Computed values

We ran DFT-PBE on perovskite calcium tantalum oxynitride and found that its density is 7.13 g/cm^3, its ΔE vs. competing phases is 62 meV atom⁻¹ and its cohesive energy E_c is 6.66 eV atom⁻¹.
We ran DFT-r2SCAN on ZrFeSi (Pnma) (spin-unpolarized) and found that its density is 6.58 g/cm^3, its cohesive energy E_c is 5.63 eV atom⁻¹ and its electronic DOS g(E_F) is 0.325 per eV per atom.
When Zr2ONCl2 (R3m) is calculated with PBEsol, harmonic, the softest optical mode frequency at q = 0 in GGA-PBEsol (negative if unstable) is 107 cm⁻¹, the PBEsol maximum zone-center phonon frequency without the nonanalytic term is 580 cm⁻¹, the min ω_ph(q) over cell-doubling q (PBEsol, < 0 if imaginary) is -200 cm⁻¹, the most negative phonon frequency (PBEsol, 0 if no imaginary modes) is -200 cm⁻¹ and the highest phonon frequency calculated with PBEsol is 590 cm⁻¹.
When MgSO4 (Cmcm) is calculated with r2SCAN+rVV10 (remark: without LO-TO splitting), the highest optical phonon frequency at Γ is 1278 cm⁻¹. In the lab, MgSO4 (Pnma) shows a highest zone-centre phonon of 1256 cm⁻¹ (powder, Raman spectroscopy).
We ran MACE-MPA-0 (machine-learned potential) on cristobalite-type boron arsenate (biaxial ε_∥ = +1%, (001) plane) and found that its energy relative to the unstrained structure is 0.472 meV atom⁻¹ and its mean in-plane stress (negative in compression) is 0.610 GPa.
When aluminum selenide (Cc) is calculated with DFT-r2SCAN, the conduction-band effective mass is 0.26 m0.
We ran DFT-PBEsol on AlB2-type tantalum diboride (P6/mmm) (P = 4 GPa) and found that its resistivity–mean free path product in the basal plane is 5.707 10⁻¹⁶ Ω m² and its c-axis resistivity scaling figure of merit (ρ_0λ) is 5.412 10⁻¹⁶ Ω m².
We ran DFT-PBEsol on B2NP (P-4m2) (biaxial ε_∥ = -0.5%, (001) plane) and found that its cell volume per atom is 8.5 A^3/atom.
We ran r2SCAN+rVV10 on NaBaIr4As4 (Cmmm) and found that its current spin polarisation (positive for majority spin) is 0.0 %, its root-mean-square Fermi speed ⟨v_F²⟩^(1/2) is 5.73 10⁵ m/s, its minimum directional plasma frequency is 3.08 eV, its resistivity–MFP product is 28.3 10⁻¹⁶ Ω m², its resistivity × electron MFP, best axis is 24.4 10⁻¹⁶ Ω m² and its worst-axis ρλ product is 32.8 10⁻¹⁶ Ω m².
We ran phonons alone in r2SCAN, at 300 K on Th3RhAl5 (P-62m) and found that its electron MFP at 300 K from r²SCAN is 7.6 nm.
When TlSnF3 (Cm) is calculated with r2SCAN+rVV10, the magnetic moment per atom is 0.00 μB/atom.
We ran DFT-HSE06 on ordered Cs0.5K0.5ScO2 (Pm) and found that its calculated minimum vertical gap between the valence and conduction bands is 4.83 eV.
When a (10-11) slab of Pt4SiP7 (R3) is calculated with RPBE, the DFT (RPBE) adsorption energy for C* is 3.37 eV, the *CH3 adsorption energy ΔE from RPBE is -0.08 eV and the relative adsorption energy E_ad(C) − E_ad(CH3) at the RPBE level is 3.45 eV.
We ran r2SCAN+rVV10 on Rb2Ba2Te3 (I2_13) (remark: without LO-TO splitting) and found that its highest optical phonon frequency at Γ is 104 cm⁻¹.
When ScTi3Cl8 (P2) is calculated with r2SCAN+U+rVV10, the maximum atomic magnetic moment μ_max is 1.70 μB, the magnetisation μ_0M is 0.00 T and the energy by which FM order is favored over the best competing order is -44 meV per magnetic atom.
When LuHfTaO6 (P2/c) is calculated with DFT-r2SCAN, the density is 9.40 g/cm^3, the ΔE vs. competing phases is 35 meV atom⁻¹ and the cohesive energy E_c is 7.55 eV atom⁻¹.